Computed values

tin antimonide (SnSb₂) (P3̄m1, No. 164) was studied in r2SCAN, where its total magnetic moment per atom equals 0.00 μB per atom.
hexagonal Ag₂O was studied in PBE, where its DOS within ~0.2 eV of EF equals 0.627 states/eV per atom and its Fermi-surface average of vF equals 3.816 10⁵ m/s.
cristobalite-type BPO4 (I-4) (at 16 GPa) was studied in PBEsol, where its bulk modulus K equals 121 GPa. In the lab, BPO4 (I-4) shows a bulk modulus of 56 GPa (powder, high-pressure X-ray diffraction).
Within Boltzmann equation in PET-MAD, on a structure that the potential relaxed and DFT didn't, lanthanum vanadium oxide (LaVO₄) (P2₁/c, No. 14) (temperature: 300) is found to have a wave-like tunneling fraction of κL at 300 K from the Boltzmann transport equation with a machine learning potential of 22 %, a proportion of heat-carrying phonon scattering due to 4-phonon interactions at 300 K (Peierls-Boltzmann equation, machine-learning force field) of 7 % and a thermal-conductivity-weighted median phonon mean free path at 300 K from the BTE with a machine-learning interatomic potential of 7.1 nm.
strontium nickel nitride (SrNiN) (P4₂/mmc, No. 131) was studied in r2SCAN, where its V/N equals 16.5 Å³/atom.
BiSbSe2S (R3m) was studied in HSE06, where its calculated energy band gap equals 0.55 eV.
K₂Ba₂Te₂O₉ (P3̄m1, No. 164) was studied in r2SCAN, where its D_calc equals 5.52 g/cm^3, its decomposition energy (negative if stable) equals 121 meV atom⁻¹ and its energy of cohesion equals 4.25 eV atom⁻¹.
CaMg2Pt (Cmcm) was studied in PBEsol, where its lowest principal resistivity ρ_min at 300 K (phonon scattering only) equals 9.23 μΩ cm, its ρ_max/ρ_min over crystal directions equals 1.86 and its ρ(300 K) for 8 nm × 8 nm wire equals 17.1 μΩ cm.